Computed values

Crystal	Symmetry	Case	Method	Remark	Result	experiment
RbCu3As3	Pm-3n, no. 223	-	r2SCAN+rVV10	-	volumetric mass density 5.62 g cm⁻³; formation energy ΔEcp relative to the most competing phases 159 meV atom⁻¹; energy of cohesion 3.28 eV atom⁻¹; DOS at the Fermi level 0.55 per eV per atom	-
L12 PdCu3	Pm-3m	-0.8% biaxial strain in the (001) plane	CHGNet 0.3.0 (machine-learned potential)	without LO-TO splitting	highest optical phonon frequency at Γ 194 cm-1	-
Cs2PoF6	Cmcm, no. 63	-	HSE06	-	cell volume per atom 20.3 Å³ per atom	-
VNbCN	R3m, no. 160	lattice fixed to that of TiNbCN	PBEsol	-	in-plane ρλ product 7.898 10⁻¹⁶ Ω m²; (ρλ)_c 17.25 10⁻¹⁶ Ω m²	-
AsSI	P21/c, no. 14	-	HSE06	-	calculated lowest direct bandgap 2.77 eV	-
Ti3Mo3Ge2C	P-62m, no. 189	-	r2SCAN	-	formation energy from the elements -0.45 eV atom⁻¹	-
GdCuPb	P63mc, no. 186	-	r2SCAN	-	maximum on-site magnetic moment 7.12 μB; saturation magnetization 0.00 T; magnitude of the spin polarisation P at the Fermi energy 0.0 %; magnetic energy difference ΔE = E_other − EFM (lowest-energy other order) -17 meV per magnetic atom	-
ordered CdSn0.5Ge0.5O3	R3, no. 146	-	r2SCAN	-	hole effective mass mh* harmonically averaged over directions 2.035 m_0	-
ordered LiSr0.5Ca0.5Bi	P-3m1, no. 164	-	r2SCAN	-	formation energy from the elements -0.97 eV atom⁻¹	-
LaCu2	P6/mmm	-	r2SCAN	-	frequency of the lowest Γ-point optical mode (negative values denote imaginary frequencies) 118.5 cm-1; phonon-limited basal-plane resistivity at 300 K 16.81 uOhm cm; c-axis electron-phonon resistivity at 300 K 28.15 uOhm cm; λep 0.458; mean free path of electrons at 300 K 6.219 nm	-
Li2AlCrO4	P2/c, no. 13	-	r2SCAN+U	-	maximum on-site magnetic moment 2.41 μB; saturation magnetization 0.00 T; magnetic energy difference ΔE = E_other − EFM (lowest-energy other order) -43 meV per magnetic atom	-
SmCd2	P6/mmm, no. 191	-	PBEsol, at 300 K with vibrations	-	V(300 K) from PBEsol including phonons 24.18 Å³ per atom	SmCd2 (P-3m1): volume = 24.75 Å³/atom (diffraction)
ScZr3Ni2	Fmm2, no. 42	-	r2SCAN	-	volumetric mass density 6.60 g cm⁻³; formation energy ΔEcp relative to the most competing phases 59 meV atom⁻¹; energy of cohesion 5.34 eV atom⁻¹; DOS at the Fermi level 1.12 per eV per atom	-
Nb3TeI4Br3	P3m1, no. 156	-	r2SCAN+rVV10	-	formation energy from the elements -0.86 eV atom⁻¹	-
K2PtF4	P4/mmm	-	G₀W₀@HSE06	-	minimum direct G0W0 band gap (HSE06 starting point) 6.08 eV; excess of the smallest direct quasiparticle bandgap over the fundamental one in one-shot GW from HSE06 0.20 eV	-
Ca2LaOsO6	Pc, no. 7	-	r2SCAN	-	formation energy from the elements -2.73 eV atom⁻¹	-
Ca2MnSbO6	P21/m	-	r2SCAN+U	-	cell volume per atom 11.8 Å³ per atom	-
α-PtO2	P-3m1	sheet, 4 layers	rev-vdW-DF2	-	CBM effective mass 0.92 m_0	-
LaNi2Ge	R-3m, no. 166	-	r2SCAN	-	ρph(300 K) along the best-conducting direction (r2SCAN) 14.32 uOhm cm; ρ_max/ρ_min over crystal directions in r2SCAN 4.19; phonon contribution to the resistivity at 77 K (Ziman formula, r2SCAN meta-GGA) 3.63 uOhm cm; phonon-limited (1/ρ)(dρ/dT) at T = 300 K from r2SCAN 0.351 % per K; Drude momentum relaxation time at T = 300 K calculated with r²SCAN 10.8 fs; plasma energy ħω_p (r2SCAN) 4.86 eV	-
KPd3As2	R-3m	-	r2SCAN	-	volumetric mass density 6.25 g cm⁻³; energy of cohesion 3.51 eV atom⁻¹; DOS at the Fermi level 0.417 per eV per atom	-
hexagonal close-packed Ru	-	at p = 1.5 GPa	SCAN	-	cell volume per atom 13.3 Å³ per atom	Ru (P63/mmc) at ambient pressure: volume = 13.57 Å³/atom (diffraction)
lithium niobate-type MgTiO3	-	-	DD-r2SCANH	-	calculated energy gap 5.84 eV	MgTiO3 (geikielite, R-3): band gap = 3.7 eV
RbCuTeS3	P21/m, no. 11	-	r2SCAN	-	cell volume per atom 29.7 Å³ per atom	-
ZrCd2Al	Fm-3m, no. 225	-	PBEsol	-	calculated energy gap 0.00 eV	-
Li3In2	R-3m, no. 166	sheared by +3% between the [1-100] and [0001] axes	PBEsol	-	ρ(300 K) 11.5 uOhm cm	-
InBN2	P-4m2, no. 115	-	PBE	-	CBM effective mass 0.16 m_0	-
β-Mg3As2	P-3m1	-	r2SCAN	-	minimum vertical gap Eg,dir of the model's initial r²SCAN bands 1.74 eV	Mg3As2 (cubic, Ia-3): band gap = 2.6 eV
BaRuB	P4/nmm, no. 129	NM calculation	r2SCAN	-	volumetric mass density 5.16 g cm⁻³; DOS at the Fermi level 0.744 per eV per atom	-
VNbC	P3m1, no. 156	-	AM05	-	electronic density of states near the Fermi level (within about 0.2 eV) 0.575 states/eV per atom; average vF 2.384 10⁵ m/s	-
Ba5Sb2Te5F6	P4mm	-	rev-vdW-DF2	-	net magnetic moment μ 0.00 μB per atom	-
BiClF2	R3m, no. 160	-	vdW-DF-cx	-	volumetric mass density 6.45 g cm⁻³; formation energy ΔEcp relative to the most competing phases 46 meV atom⁻¹	-
Ta3Sb	Pm-3n	-	PET-MAD-S 1.6 (machine-learned potential)	-	cell volume per atom 18.3 Å³ per atom	volume = 18.24 Å³/atom (diffraction)